DFT results

Compound & Space group & System & Theory & Remark & Result & measured \\
\hline
MoPt & Pmma & - & r²SCAN & - & ρ$_{ph}$(300 K) along the best-conducting direction (r2SCAN) 13.11 μΩ·cm; maximum-to-minimum directional resistivity ratio from the r²SCAN functional 2.48; electrical resistivity due to phonon scattering at 77 K, calculated with Ziman's formula and the r2SCAN functional 2.30 μΩ·cm; phonon-limited (1/ρ)(dρ/dT) at T = 300 K 0.37 % per K; electron transport lifetime τ$_{tr}$ at 300 K (Drude model, r2SCAN) 10.1 fs; intraband plasma energy at the r2SCAN level 5.25 eV & - \\
SrCu$_{2}$Sb$_{2}$ (110) surface & P4/nmm, No. 129 & d$_{slab}$ = 6.8 Å & r²SCAN & doubtful & DOS within ~0.2 eV of E$_{F}$ 0.401 states/eV per atom & - \\
SrPbSn2O6 & I-42m & -1.5% uniaxial strain along [110], other dimensions held & PBE & - & calculated direct gap E$_{g}$,dir 1.859 eV & - \\
CeNF & P4/nmm, No. 129 & - & r2SCAN+rVV10 & - & E$_{f}$ -2.9 eV atom⁻¹ & - \\
TaO$_{2}$I & Cmcm, No. 63 & - & r2SCAN+rVV10 & without LO-TO splitting & highest-frequency Γ mode without LO–TO splitting 799 cm-1 & - \\
Li3IBr2 & Cmc21 & - & r²SCAN & - & E$_{f}$ -1.6 eV atom⁻¹ & - \\
rock-salt NaF & Fm-3m & - & PBE & - & calculated direct gap E$_{g}$,dir 6.083 eV & band gap 11.5 eV \\
tungsten diselenide & - & 2D slab, bilayer, 180° twist, Se on top of Se & PW91 & - & ionisation energy 5.1 eV & - \\
KZnAs & P$\bar{6}$m2, No. 187 & - & HSEsol & - & calculated smallest direct band-gap energy E$_{g}$,dir 1.14 eV; crystal density 3.82 g/cc; energy relative to competing phases 9 meV/atom & - \\
LiRhIn$_{2}$ & Fm$\bar{3}$m, No. 225 & - & r²SCAN & - & V/N 17 Å³ per atom & - \\
ordered Ga$_{0.25}$Al$_{0.75}$Sb & P3m1, No. 156 & - & PBEsol & - & harmonic average of the effective mass of holes over crystal directions 0.137 m_0 & - \\
B2 cesium bromide & - & at 4 GPa & GW (G0W0@PBE) & - & calculated direct gap E$_{g}$,dir 6.499 eV & CsBr (CsCl type, Pm-3m) at ambient pressure: band gap 7.3 eV (mostly low-temperature values) \\
W$_{2}$ReOsB$_{2}$ & Fmm2, No. 42 & - & r²SCAN & - & bulk elastic modulus 374 GPa & - \\
B19 TiPt & Pmma & - & PBEsol & - & DOS within ~0.2 eV of E$_{F}$ 0.982 states/eV per atom; Fermi velocity averaged over the Fermi surface 3.421 10⁵ m/s; Drude plasma energy ħω_p averaged over directions 5.017 eV; ⟨ρλ⟩ (orientational average) 8.323 10⁻¹⁶ Ω m² & - \\
Ga$_{3}$PAsSb (010) surface & Imm2, No. 44 & d$_{slab}$ = 8.1 Å & HSE06 & - & surface ionisation energy 5.0 eV & - \\
CaGa$_{2}$ & Imma, No. 74 & - & r²SCAN & - & calculated band gap 0.0 eV & - \\